Simulation summary

At the harmonic phonons (r2SCAN, with PBEsol+U's Born charges) level, pyrochlore Y2Mn2O7 shows a ratio of the lowest phonon gap's upper edge to its lower (1 if there is no gap) by r2SCAN of 1.04, a zero-point energy by r2SCAN of 70.8 meV per atom, a vibrational entropy at 298 K by r2SCAN of 186 J/(mol K) and a harmonic heat capacity at 298 K by r2SCAN of 205 J/(mol K).
At the harmonic phonons (r2SCAN, with PBEsol+U's Born charges) level, grattarolaite (Fe3O3(PO4)) in R3m shows a ratio of the lowest phonon gap's upper edge to its lower (1 if there is no gap) by r2SCAN of 1.17, a zero-point energy by r2SCAN of 79.5 meV per atom, a vibrational entropy at 298 K by r2SCAN of 194 J/(mol K) and a harmonic heat capacity at 298 K by r2SCAN of 194 J/(mol K). In experiments on it, the standard entropy is 219.8 J/(mol K) (298.15 K, PPMS calorimetry).
At the r2SCAN, harmonic level, Ag2 Cd1 S2 Se2 Sn1 in #5 shows a ratio of the lowest phonon gap's upper edge to its lower (1 if there is no gap) by r2SCAN of 1.08, a zero-point energy by r2SCAN of 26.5 meV per atom and a vibrational entropy at 298 K by r2SCAN of 336.8 J/(mol K).
According to r2SCAN, harmonic, ScZr4N5 in I4/m has a ratio of the lowest phonon gap's upper edge to its lower (1 if there is no gap) by r2SCAN of 1.09, a zero-point energy by r2SCAN of 63.5 meV per atom and a vibrational entropy at 298 K by r2SCAN of 183 J/(mol K).
At the r2SCAN, harmonic level, Ca7 La2 O9 Y2 in #139 shows a ratio of the lowest phonon gap's upper edge to its lower (1 if there is no gap) by r2SCAN of 1, a zero-point energy by r2SCAN of 48.5 meV per atom and a vibrational entropy at 298 K by r2SCAN of 490 J/(mol K).
At the r2SCAN, harmonic level, Co1 Ga1 Zr1 in #189 shows a ratio of the lowest phonon gap's upper edge to its lower (1 if there is no gap) by r2SCAN of 1, a zero-point energy by r2SCAN of 32.3 meV per atom and a vibrational entropy at 298 K by r2SCAN of 93.9 J/(mol K).
At the r2SCAN, harmonic level, B4 Mn1 Pr1 in #139 shows a ratio of the lowest phonon gap's upper edge to its lower (1 if there is no gap) by r2SCAN of 1.07, a zero-point energy by r2SCAN of 85.2 meV per atom and a vibrational entropy at 298 K by r2SCAN of 89.4 J/(mol K).
According to r2SCAN, harmonic, Ba8 O24 Sb4 Zr3 in #139 has a ratio of the lowest phonon gap's upper edge to its lower (1 if there is no gap) by r2SCAN of 1.06, a zero-point energy by r2SCAN of 57.0 meV per atom and a vibrational entropy at 298 K by r2SCAN of 913 J/(mol K).
At the r2SCAN, harmonic level, D019 Co3Pt in P63/mmc shows a ratio of the lowest phonon gap's upper edge to its lower (1 if there is no gap) by r2SCAN of 1.07, a zero-point energy by r2SCAN of 35.3 meV per atom and a vibrational entropy at 298 K by r2SCAN of 119.2 J/(mol K).
According to r2SCAN, harmonic, Ag2 Sc1 in #139 has a ratio of the lowest phonon gap's upper edge to its lower (1 if there is no gap) by r2SCAN of 1.22, a zero-point energy by r2SCAN of 25.2 meV per atom and a vibrational entropy at 298 K by r2SCAN of 115.5 J/(mol K).
According to r2SCAN, harmonic, TbRhSn in P-62m has a ratio of the lowest phonon gap's upper edge to its lower (1 if there is no gap) by r2SCAN of 1.06, a zero-point energy by r2SCAN of 21.4 meV per atom and a vibrational entropy at 298 K by r2SCAN of 124.2 J/(mol K).
According to r2SCAN, harmonic, Au2 Na3 Sn1 in #42 has a ratio of the lowest phonon gap's upper edge to its lower (1 if there is no gap) by r2SCAN of 1, a zero-point energy by r2SCAN of 20.9 meV per atom and a vibrational entropy at 298 K by r2SCAN of 264.0 J/(mol K).
At the r2SCAN+rVV10, harmonic level, Si1 Te2 Y3 in #71 shows a ratio of the lowest phonon gap's upper edge to its lower (1 if there is no gap) by r2SCAN of 1.17, a zero-point energy by r2SCAN of 27.5 meV per atom and a vibrational entropy at 298 K by r2SCAN of 220.2 J/(mol K).
At the r2SCAN, harmonic level, Au2 Ba1 Sb2 in #11 shows a ratio of the lowest phonon gap's upper edge to its lower (1 if there is no gap) by r2SCAN of 1, a zero-point energy by r2SCAN of 15.3 meV per atom and a vibrational entropy at 298 K by r2SCAN of 255.0 J/(mol K).
According to r2SCAN, harmonic, La2 Mn1 Sb4 in #115 has a ratio of the lowest phonon gap's upper edge to its lower (1 if there is no gap) by r2SCAN of 1.25, a zero-point energy by r2SCAN of 20.4 meV per atom and a vibrational entropy at 298 K by r2SCAN of 303.1 J/(mol K).
At the r2SCAN, harmonic level, Ba2ZnAs2 in Ibam shows a ratio of the lowest phonon gap's upper edge to its lower (1 if there is no gap) by r2SCAN of 1, a zero-point energy by r2SCAN of 20.4 meV per atom and a vibrational entropy at 298 K by r2SCAN of 217.5 J/(mol K).